First-principles data

- Pt2Sn3 (space group P21/m, #11), +3% biaxial strain in the (010) plane: BEEF-vdW atomic volume 24.5 A^3/atom [measured: unstrained Pt2Sn3 (P63/mmc): volume 21.08 Å³/atom (diffraction)]
- TaVRh2 (space group P4/mmm, #123): PET-OMat-S (machine-learned potential) atomic volume 14.8 A^3/atom
- RbCdInBr6 (space group P312, #149): r2SCAN atomic volume 36.9 A^3/atom
- Ca4Pb3Sn (space group P4/mmm, #123): PBEsol atomic volume 28.1 A^3/atom
- RhPt3 (space group I4/mmm, #139): PBEsol atomic volume 14.6 A^3/atom
- delafossite CuFeO2: r2SCANh atomic volume 11.3 A^3/atom [measured: volume 11.41 Å³/atom (diffraction)]
- La2Sc2HfZrPt4 (space group C222, #21): HSE06 atomic volume 23.0 A^3/atom
- Lu2ZnGe2 (space group Immm, #71): PBEsol atomic volume 19.3 A^3/atom
- Ca2SnO4 (space group Fddd, #70): r2SCAN+D3(BJ) atomic volume 15.2 A^3/atom [measured: Ca2SnO4 (Pbam): volume 13.02 Å³/atom (diffraction)]
- C17H12BrN3O6 (space group P-1, #2): r2SCAN+rVV10 atomic volume 10.2 A^3/atom
- RbTaW4S10 (space group Amm2, #38): r2SCAN+rVV10 atomic volume 23.7 A^3/atom
- Rb6ZnCl8 (space group R-3, #148): r2SCAN+rVV10 atomic volume 30.7 A^3/atom